Computed values

[Boltzmann equation in r2SCAN] inverse perovskite LiBaF3, temperature: 300: average κ_L (r2SCAN, 300 K) = 3.26 W m⁻¹ K⁻¹
[Boltzmann equation in r2SCAN] LiBiPd2O4 [P4/nmm]: average κ_L (r2SCAN, 300 K) = 13.2 W m⁻¹ K⁻¹
[Boltzmann equation in r2SCAN] Ca3Zn3W2O12 [Ia-3d], temperature: 300: average κ_L (r2SCAN, 300 K) = 2.34 W m⁻¹ K⁻¹, lattice contribution to the thermal conductivity along the least conducting axis at 300 K, calculated by solving the BTE with the r²SCAN functional = 2.34 W m⁻¹ K⁻¹, anisotropy factor κ_lat(max)/κ_lat(min) at T = 300 K from the BTE with the r2SCAN meta-GGA = 1.00, mean relative spectral width of the phonon modes at 300 K from Boltzmann transport theory at the r²SCAN level = 3.7 %, coherence fraction κ_C/(κ_P + κ_C) at 300 K from r2SCAN BTE calculations = 31 %
[Boltzmann equation in r2SCAN] Cs2LiVO4 [Cmc21], temperature: 300: average κ_L (r2SCAN, 300 K) = 0.99 W m⁻¹ K⁻¹, lattice contribution to the thermal conductivity along the least conducting axis at 300 K, calculated by solving the BTE with the r²SCAN functional = 0.68 W m⁻¹ K⁻¹, anisotropy factor κ_lat(max)/κ_lat(min) at T = 300 K from the BTE with the r2SCAN meta-GGA = 1.98, mean relative spectral width of the phonon modes at 300 K from Boltzmann transport theory at the r²SCAN level = 5.3 %, coherence fraction κ_C/(κ_P + κ_C) at 300 K from r2SCAN BTE calculations = 21 %
[Boltzmann equation in r2SCAN] Cs2SnBiAs [C2/m], temperature: 300: average κ_L (r2SCAN, 300 K) = 0.31 W m⁻¹ K⁻¹, lattice contribution to the thermal conductivity along the least conducting axis at 300 K, calculated by solving the BTE with the r²SCAN functional = 0.21 W m⁻¹ K⁻¹, anisotropy factor κ_lat(max)/κ_lat(min) at T = 300 K from the BTE with the r2SCAN meta-GGA = 2.26, mean relative spectral width of the phonon modes at 300 K from Boltzmann transport theory at the r²SCAN level = 6.7 %, coherence fraction κ_C/(κ_P + κ_C) at 300 K from r2SCAN BTE calculations = 23 %
[Boltzmann equation in r2SCAN] ZnPt3O6 [Cmmm]: average κ_L (r2SCAN, 300 K) = 22.1 W m⁻¹ K⁻¹
[Boltzmann equation in r2SCAN] B1 YN, temperature: 300: average κ_L (r2SCAN, 300 K) = 21.2 W m⁻¹ K⁻¹
[Boltzmann equation in r2SCAN] cubic LiZnSb, temperature: 300: average κ_L (r2SCAN, 300 K) = 4.56 W m⁻¹ K⁻¹
[Boltzmann equation in r2SCAN] Lu2O3 [R-3c], temperature: 300: average κ_L (r2SCAN, 300 K) = 15.14 W m⁻¹ K⁻¹; vs measured: Lu2O3 (bixbyite, Ia-3): thermal conductivity = 12.6 W/(m K)
[Boltzmann equation in r2SCAN] RbAcZr2O6 [Pmn21], temperature: 300: average κ_L (r2SCAN, 300 K) = 2.18 W m⁻¹ K⁻¹, lattice contribution to the thermal conductivity along the least conducting axis at 300 K, calculated by solving the BTE with the r²SCAN functional = 2.10 W m⁻¹ K⁻¹, anisotropy factor κ_lat(max)/κ_lat(min) at T = 300 K from the BTE with the r2SCAN meta-GGA = 1.07, mean relative spectral width of the phonon modes at 300 K from Boltzmann transport theory at the r²SCAN level = 4.1 %, coherence fraction κ_C/(κ_P + κ_C) at 300 K from r2SCAN BTE calculations = 27 %
[Boltzmann equation in r2SCAN] Li6MgTiN4 [P-43m], temperature: 300: average κ_L (r2SCAN, 300 K) = 11.8 W m⁻¹ K⁻¹, lattice contribution to the thermal conductivity along the least conducting axis at 300 K, calculated by solving the BTE with the r²SCAN functional = 11.82 W m⁻¹ K⁻¹, anisotropy factor κ_lat(max)/κ_lat(min) at T = 300 K from the BTE with the r2SCAN meta-GGA = 1.00, mean relative spectral width of the phonon modes at 300 K from Boltzmann transport theory at the r²SCAN level = 3.1 %, coherence fraction κ_C/(κ_P + κ_C) at 300 K from r2SCAN BTE calculations = 8 %
[Boltzmann equation in r2SCAN] NaAgF4 [I4/mcm], temperature: 300: average κ_L (r2SCAN, 300 K) = 1.74 W m⁻¹ K⁻¹
[Boltzmann equation in r2SCAN] LiCoSe2 [P-3m1]: average κ_L (r2SCAN, 300 K) = 8.56 W m⁻¹ K⁻¹
[Boltzmann equation in r2SCAN] Ag4Al3Si3O12Cl [P-43n], temperature: 300: average κ_L (r2SCAN, 300 K) = 1.63 W m⁻¹ K⁻¹, lattice contribution to the thermal conductivity along the least conducting axis at 300 K, calculated by solving the BTE with the r²SCAN functional = 1.63 W m⁻¹ K⁻¹, anisotropy factor κ_lat(max)/κ_lat(min) at T = 300 K from the BTE with the r2SCAN meta-GGA = 1.00, mean relative spectral width of the phonon modes at 300 K from Boltzmann transport theory at the r²SCAN level = 4.1 %, coherence fraction κ_C/(κ_P + κ_C) at 300 K from r2SCAN BTE calculations = 32 %
[Boltzmann equation in r2SCAN] NaZn2InTe4 [Pmn21], temperature: 300: average κ_L (r2SCAN, 300 K) = 1.72 W m⁻¹ K⁻¹, lattice contribution to the thermal conductivity along the least conducting axis at 300 K, calculated by solving the BTE with the r²SCAN functional = 1.52 W m⁻¹ K⁻¹, anisotropy factor κ_lat(max)/κ_lat(min) at T = 300 K from the BTE with the r2SCAN meta-GGA = 1.22, mean relative spectral width of the phonon modes at 300 K from Boltzmann transport theory at the r²SCAN level = 1.9 %, coherence fraction κ_C/(κ_P + κ_C) at 300 K from r2SCAN BTE calculations = 6 %
[Boltzmann equation in r2SCAN] hexagonal Y2O2S, temperature: 300: average κ_L (r2SCAN, 300 K) = 15.9 W m⁻¹ K⁻¹, lattice contribution to the thermal conductivity along the least conducting axis at 300 K, calculated by solving the BTE with the r²SCAN functional = 12.54 W m⁻¹ K⁻¹, anisotropy factor κ_lat(max)/κ_lat(min) at T = 300 K from the BTE with the r2SCAN meta-GGA = 1.40, mean relative spectral width of the phonon modes at 300 K from Boltzmann transport theory at the r²SCAN level = 1.1 %, coherence fraction κ_C/(κ_P + κ_C) at 300 K from r2SCAN BTE calculations = 1 %
[Boltzmann equation in r2SCAN] Ba4GeTe2 [I-42d], temperature: 300: average κ_L (r2SCAN, 300 K) = 0.65 W m⁻¹ K⁻¹
[Boltzmann equation in r2SCAN] ScF3 [P6/mmm]: average κ_L (r2SCAN, 300 K) = 3.2 W m⁻¹ K⁻¹; vs measured: ScF3 (Pm-3m): thermal conductivity = 9.6 W/(m K) (single crystal, 300 K, absolute steady-state axial heat flow)
[Boltzmann equation in r2SCAN] half-Heusler ThNiSn: average κ_L (r2SCAN, 300 K) = 6.5 W m⁻¹ K⁻¹
[Boltzmann equation in r2SCAN] TbCuTe2 [P3m1], temperature: 300: average κ_L (r2SCAN, 300 K) = 3.42 W m⁻¹ K⁻¹, lattice contribution to the thermal conductivity along the least conducting axis at 300 K, calculated by solving the BTE with the r²SCAN functional = 2.83 W m⁻¹ K⁻¹, anisotropy factor κ_lat(max)/κ_lat(min) at T = 300 K from the BTE with the r2SCAN meta-GGA = 1.31, mean relative spectral width of the phonon modes at 300 K from Boltzmann transport theory at the r²SCAN level = 2.1 %, coherence fraction κ_C/(κ_P + κ_C) at 300 K from r2SCAN BTE calculations = 2 %
[Boltzmann equation in r2SCAN] half-Heusler TaFeSb [F-43m], temperature: 300: average κ_L (r2SCAN, 300 K) = 30.7 W m⁻¹ K⁻¹; vs measured: thermal conductivity = 8.8 W/(m K) (polycrystal, 295 K, laser flash)